Simulation summary

Fe2Ni2Al (R-3m) by LDA (remark: doubtful: it includes the strain energy of another functional's geometry) -> formation energy -0.18 eV/atom
α-Al2O3, O self-interstitial next to F on the O site by HSE06 (remark: F_O–O_i(-1) has rearranged away from the named sites) -> binding energy (positive if they attract) (Fermi level at mid-gap) 3.24 eV, binding energy (positive if they attract) (Fermi level at the conduction band's bottom) 2.49 eV
NbTeSeI2 (C2/m) by r2SCAN+rVV10 -> nearest neighbours (Te–Se) 2.47 Å, nearest neighbours (Nb–Se) 2.62 Å, nearest neighbours (Nb–I) 2.99 Å
massicot (PbO), gap: G0W0, wavelength: 248, period: 100, width: 30, height: 150 by r2SCAN with the gap of G0W0@r2SCAN, with independent particles -> film's refractive index n at 248 nm 3.03, film's extinction coefficient k at 248 nm 1.32
MoPtSe4 (P-6m2) by PBEsol (remark: doubtful: it includes the strain energy of another functional's geometry) -> formation energy -0.27 eV/atom
P-3m1 Pr2O2Se(0001) on P-3m1 Pr2O3(0001) by r2SCAN+rVV10 -> work of separation 2.10 J/m², shortest distance across 2.43 Å, interface dipole 0.113 eV
AlSi3PSe6 (R3m) by r2SCAN+rVV10 -> calculated least direct gap 0.94 eV
cubic HfC(100)/tetragonal WSi2(110) junction, fit 4 by r2SCAN+rVV10 -> work of separation 2.68 J/m², shortest distance across 2.00 Å, contact potential -0.0683 eV
Ti2Co2RhIrAl2 (P-4m2) by r²SCAN -> magnetic moment 0.01 μB/atom
CsK3Pb4O6 (R3) by r²SCAN -> electron effective mass 0.52 m_e
AgCuGa2Te2S2 (C2), (20-1) surface by r2SCAN+rVV10 -> surface energy 0.42 J/m2
Ba2BiCu2S5(010) slab (C2/m), terminated by Ba2BiCu2S5 over Ba2BiCu2S5 by r²SCAN -> outer atoms move out from slab middle (Bi) -0.18 Å, outer atoms move out from slab middle (Ba) -0.03 Å, outer atoms move out from slab middle (Cu) -0.40 Å
CuZnP2O7 (P-1) by r²SCAN -> nearest neighbours (P–O) 1.50 Å, nearest neighbours (Cu–O) 1.93 Å, nearest neighbours (Zn–O) 2.01 Å
Na3TaSe4 (I-42m) by r²SCAN -> formation energy -1.15 eV/atom
C9H7FeO4 (P-1) by r2SCAN+rVV10 -> volume 9.7 Å³/atom [expt.: volume = 10.16 Å³/atom (150 K, diffraction)]
NaAc2USe6 (R3) by r2SCAN+rVV10 -> nearest neighbours (U–Se) 2.74 Å, nearest neighbours (Na–Se) 2.85 Å, nearest neighbours (Ac–Se) 3.07 Å
L12 TiPt3 (Pm-3m), As substituting for Pt, 1 in 24 by r²SCAN -> substitution energy 2.68 eV
GaB2P2Sb (P3m1) by HSE06 -> elastic constant C13 42.93 GPa, elastic constant C33 275.8 GPa, elastic constant C44 80.40 GPa, Poisson's ratio (Hill average) 0.188, Vickers hardness (empirical estimate) 13.31 GPa, longitudinal speed of sound in a polycrystal 7.066 km/s
TeO2 (P2_1/m), ISPIN = 1 by r2SCAN+rVV10 -> calculated band gap 2.86 eV [expt.: TeO2 (P41212): optical gap = 3.5 eV]
Y8C5 (C2/m) by r²SCAN -> energy above hull 56 meV/atom, cohesive energy 5.84 eV/atom, density 4.71 g/cm³
Ni6Zn5Ge (Immm) by r²SCAN -> resistivity times mean free path along worst axis 16.4 ×10⁻¹⁶ Ω m²
ScTiAg4 (P4/mmm) by r²SCAN -> electrons per atom (filled shells, Sc 3d) 1.9, band centre from the Fermi level (filled shells, Sc 3d) -2.11 eV, electrons per atom (filled shells, Ti 3d) 2.9, band centre from the Fermi level (filled shells, Ti 3d) -1.47 eV, electrons per atom (filled shells, Ag 4d) 9.8, band centre from the Fermi level (filled shells, Ag 4d) -5.34 eV
LiScPdGe (P-43m), under biaxial strain of -1% in the (111) plane by r²SCAN -> volume 16.2 Å³/atom
KSn2VCl8 (P-1) by r2SCAN+U+rVV10 -> energy above hull 42 meV/atom, density 3.18 g/cm³, formation energy with spin-orbit coupling -1.432 eV/atom
MAX-phase Zr2InN(0001)/bcc Ta(110) junction by r2SCAN+rVV10 -> work of separation 4.52 J/m², shortest distance across 2.80 Å, contact potential -0.410 eV
Ca3Ag3SiP2 (P-62m) by r²SCAN -> shear modulus 41.9 GPa, Young's modulus 105 GPa, Poisson ratio 0.26, density 4.92 g/cm³, hydrostatic bulk modulus 71.6 GPa, universal anisotropy index 0.24
Ag3CrO4Cl (P4/nmm) by r2SCAN + SOC (remark: The undoped crystal's own electrons and holes change the coefficient by 10 μV/K or more up to 10¹⁸ per cm³ at 900 K, and the second set's often at heavier doping and lower temperature too. Those values hang on the gap, and on giving electrons and holes the same relaxation time. r2SCAN usually makes a gap too narrow. HSE06 gives these bands a gap of 2.25 eV) -> undoped Seebeck coefficient (900 K) 270 μV/K
YSeF (P4/nmm) by PBEsol -> volume 20.6 Å³/atom [expt.: YSeF (Pnma): volume = 21.28 Å³/atom (diffraction)]
CaIn2F6 (C2/c) by r²SCAN -> formation energy -3.05 eV/atom
tetragonal MnGa(001)/cubic KTaO3(110) junction, fit 2 by r2SCAN+rVV10 -> shortest distance across 2.02 Å
half-Heusler NbFeSb(110)/cubic GaAs(110) junction by r2SCAN+rVV10 -> work of separation 2.50 J/m², shortest distance across 2.35 Å, interface dipole 0.149 eV
Cs2Cu2CdBr6 (C2/m) by r2SCAN+rVV10 -> electron density of states mass 0.25 m_e, effective density of conduction states at 300 K 3.1e+18 per cm³, distance to the next conduction band 2.75 eV, hole mass 2.1 m_e, hole density of states mass 3.5 m_e, effective density of valence states at 300 K 1.6e+20 per cm³